Simulation summary

formula & space group & functional & bulk modulus [GPa] & measured \\
\hline
NdPO4 & P21/c & r²SCAN & 126 & bulk modulus 127 GPa (polycrystal) \\